First-principles data

Formula & Space group & Case & Theory & Result & experiment \\
\hline
cubic Ba & Im-3m, no. 229 & - & DFT-PBEsol & cell volume per atom 58.2 Å³ per atom & volume 62.50 Å³/atom (5 K, diffraction) \\
monoclinic Y2O3 & - & - & r²SCAN+rVV10 & ΔHf -3.90 eV atom⁻¹ & Y2O3 (Ia-3): formation enthalpy -1908.5 kJ/mol, or -3.9561 eV/atom \\
antifluorite Li2S & Fm-3m, no. 225 & +3% shear strain between [110] and [001] & DFT-PBEsol & frequency of the lowest Γ-point optical mode (negative values denote imaginary frequencies) 318.8 cm⁻¹ & - \\
tetragonal LaCoGe3 & I4mm, no. 107 & element: La & PBEsol, harmonic & PBEsol rms displacement of La along one axis at 298 K 0.078 Å & - \\